Simulation summary

At the HSE06 level, Ni_i in rhombohedral BaTiO3 (R3m) (remark: further charges may be stable) shows a transition level ε(+2/+3) measured from the VBM of 0.74 eV, a transition level ε(+2/+3) measured down from the CBM of 3.46 eV, a transition level ε(+1/+2) measured from the VBM of 2.80 eV and a transition level ε(+1/+2) measured down from the CBM of 1.40 eV.
According to r²SCAN, tetragonal Ca2AgF6 (P4_2/mnm) has a computed electronic band gap of 0.87 eV.
According to r²SCAN, orthorhombic BiOF (Pbcm) has an atomic volume of 14.7 Å3/atom. As measured, BiOF (P4/nmm) has a volume of 14.57 Å³/atom (diffraction).
At the HSE06 level, beta1-Cu3Al shows a density of electronic states g(E) within roughly 0.2 eV on either side of the Fermi level of 0.214 states/eV per atom and a mean Fermi speed of 14.73 10⁵ m/s.